CsH2NaPd [I4mm], +0.75% biaxial strain in the (001) plane by r²SCAN => lattice constant a 3.968 Å, lattice constant c 14.45 Å, density 3.857 g/cm³, mean distance to the nearest neighbour 2.165 Å, shortest distance from H to its first shell of neighbours 1.661 Å, longest distance from H to its first shell of neighbours 1.684 Å
wurtzite zinc telluride by r²SCAN => lattice constant a 4.312 Å, lattice constant c 7.101 Å, density 5.605 g/cm³, mean distance to the nearest neighbour 2.647 Å, mean distance from Te to its 4 nearest neighbours 2.648 Å [experimental value: a = 4.31, c = 7.09 Å (hexagonal high-temperature form, high-temperature form, above 430 C); ZnTe (F-43m): density 5.6 g/cm³]
RbPb2Cl5 [P21/c] by HSE06 => lattice constant a 9.027 Å, lattice constant b 8.194 Å, lattice constant c 12.723 Å, cell angle β 90.37 degrees
Co3W [Pm-3n], no spin by PBEsol => lattice constant a 4.512 Å, density 13.04 g/cm³, mean distance to the nearest neighbour 2.323 Å
PRhZr [Pnma] by r²SCAN => lattice constant a 6.518 Å, lattice constant b 3.799 Å, lattice constant c 7.405 Å, density 8.153 g/cm³, mean distance to the nearest neighbour 2.515 Å
Ba2Zn3Al [Cm] by PBEsol => lattice constant a 11.07 Å, lattice constant b 4.713 Å, lattice constant c 8.024 Å, density 5.404 g/cm³, mean distance to the nearest neighbour 2.861 Å, β of the conventional cell 133.0 °
MgHgSe2 [P-4m2], +2.4% biaxial strain in the (001) plane by r²SCAN => lattice constant a 4.419 Å, lattice constant c 5.757 Å, density 5.655 g/cm³, mean distance to the nearest neighbour 2.612 Å, shortest distance from Se to its first shell of neighbours 2.585 Å, longest distance from Se to its first shell of neighbours 2.691 Å
Ca3O9Si2Zr [P21/c] by RPBE => lattice constant a 7.511 Å, lattice constant b 10.423 Å, lattice constant c 10.628 Å, cell angle β 91.31 degrees
Cs4O4Rh [I4/m], nitrogen atom occupying an oxygen lattice site (NO), 1 in 16 by HSE06 (remark: not the ground state) => lattice constant a 8.776 Å, lattice constant c 5.937 Å, mean distance from the doped site to its nearest neighbour 1.665 Å, change in volume per atom 0.394 %
AgSbO3 [Fd-3m] by revPBE+D3 => lattice constant a 10.358 Å [experimental value: a = 10.25 Å]
alpha-MnAs [P63/mmc] by PBEsol => lattice constant a 3.589 Å, lattice constant c 5.278 Å [experimental value: a = 3.722, c = 5.702 Å (NiAs type, 298 K)]
Ca2Ge3InIr4 [C222], cobalt atom occupying an iridium lattice site (CoIr) (site 1 of 3), 1 in 12 by r²SCAN => lattice constant a 5.920 Å, lattice constant b 5.922 Å, lattice constant c 10.57 Å, mean distance from the doped site to its 4 nearest neighbours 2.397 Å, change in volume per atom -0.822 %
Ag2Ga2S3Te [C2], -3% biaxial strain in the (001) plane by HSE06 => lattice constant a 11.82 Å, lattice constant b 5.661 Å, lattice constant c 6.218 Å, density 5.203 g/cm³, mean distance to the nearest neighbour 2.389 Å, shortest distance from Te to its first shell of neighbours 2.591 Å
In7PAs4Sb2 [R3m] by PBEsol => lattice constant a 4.369 Å, lattice constant c 75.07 Å, density 5.533 g/cm³, mean distance to the nearest neighbour 2.650 Å
orthorhombic perovskite neodymium scandate by vdW-DF-cx => lattice constant a 5.781 Å, lattice constant b 7.981 Å, lattice constant c 5.557 Å [experimental value: a = 5.776, b = 8.003, c = 5.576 Å (orthorhombic perovskite, Pnma setting, powder X-ray diffraction, on the paper's own axes)]
Ru2Ni [C2/c] by r²SCAN => lattice constant a 7.850 Å, lattice constant b 4.537 Å, lattice constant c 5.034 Å, density 11.52 g/cm³, mean distance to the nearest neighbour 2.558 Å, β of the conventional cell 123.0 °
As6MoTaW4 [P3m1], +0.8% uniaxial strain along [0001] by r²SCAN => lattice constant a 3.039 Å, lattice constant c 26.51 Å, density 11.45 g/cm³, mean distance to the nearest neighbour 2.533 Å, shortest distance from W to its first shell of neighbours 2.521 Å, longest distance from W to its first shell of neighbours 2.561 Å
Hf2MoPt [Fm-3m], zinc atom occupying a platinum lattice site (ZnPt), 1 in 8 by r²SCAN => lattice constant a 6.570 Å, mean distance from the doped site to its 8 nearest neighbours 2.836 Å, change in volume per atom 0.064 %
Si2O3 [P21/c] by r²SCAN (remark: doubtful: two programs disagree under PBEsol) => lattice constant a 8.563 Å
orthorhombic indium vanadate by HSEsol => lattice constant a 5.681 Å, lattice constant b 8.475 Å, lattice constant c 6.597 Å [experimental value: a = 5.758, b = 8.53, c = 6.587 Å (powder X-ray diffraction, on the paper's own axes)]
SrZn11 [I41/amd], gallium atom occupying a zinc lattice site (GaZn) (site 3 of 3), 1 in 22 by r²SCAN => lattice constant a 10.61 Å, lattice constant c 6.819 Å, mean distance from the doped site to its 10 nearest neighbours 2.734 Å, change in volume per atom 0.452 %
Co3Fe8MnNi4 [P4mm], germanium atom occupying a nickel lattice site (GeNi) (site 4 of 4), 12.5% Ge by PBEsol (remark: doubtful) => lattice constant a 2.468 Å, lattice constant c 28.13 Å, mean distance from the doped site to its 12 nearest neighbours 2.520 Å, change in volume per atom 0.556 %
Nb3S2 [I4/mmm] by r2SCAN+rVV10 => lattice constant a 3.339 Å, lattice constant c 15.51 Å, density 6.582 g/cm³, mean distance to the nearest neighbour 2.567 Å
Ge5SeSn3Te7 [P1] by PBEsol => lattice constant a 4.231 Å, lattice constant b 7.483 Å, lattice constant c 14.09 Å
cubic BAs [F-43m] by MS2 => lattice constant a 4.753 Å [experimental value: a = 4.78 Å (powder X-ray diffraction)]
MoO3 (molybdic oxide) [Cmcm], -1% uniaxial strain along [100] by r2SCAN+rVV10 => lattice constant a 3.712 Å, lattice constant b 13.99 Å, lattice constant c 3.740 Å, density 4.922 g/cm³, mean distance to the nearest neighbour 1.790 Å, shortest distance from O to its first shell of neighbours 1.669 Å [experimental value: unstrained MoO3 (molybdite, orthorhombic, Pnma): density 4.692 g/cm³ (294 K)]
Ag2GeHgS2Te2 [C2], -4.5% uniaxial strain along [010] by r²SCAN => lattice constant a 13.64 Å, lattice constant b 5.705 Å, lattice constant c 6.072 Å, density 6.245 g/cm³, mean distance to the nearest neighbour 2.458 Å, shortest distance from Te to its first shell of neighbours 2.611 Å
AgLiSc2Te4 [Ima2] by HSE06 => lattice constant a 9.910 Å, lattice constant b 9.894 Å, lattice constant c 8.701 Å, density 5.568 g/cm³, mean distance to the nearest neighbour 2.819 Å
WMo2SnS8 [P-6m2] by r2SCAN+D3(BJ) => lattice constant a 3.271 Å, lattice constant c 24.58 Å
Pb3Si2Sn3 [P3m1], +1% biaxial strain in the (0001) plane by r²SCAN => lattice constant a 4.567 Å, lattice constant c 14.95 Å, density 6.357 g/cm³, mean distance to the nearest neighbour 2.718 Å, shortest distance from Si to its first shell of neighbours 2.390 Å, longest distance from Si to its first shell of neighbours 2.390 Å
NbPtS6Sn [P3m1] by r2SCAN+rVV10 => lattice constant a 3.532 Å, lattice constant c 17.12 Å, density 5.379 g/cm³, mean distance to the nearest neighbour 2.477 Å
Hf3PtSe8 [P-3m1] by r2SCAN+D3(BJ) => lattice constant a 3.737 Å, lattice constant c 24.11 Å, density 7.756 g/cm³, mean distance to the nearest neighbour 2.627 Å, shortest distance from Pt to its first shell of neighbours 2.515 Å, longest distance from Pt to its first shell of neighbours 2.515 Å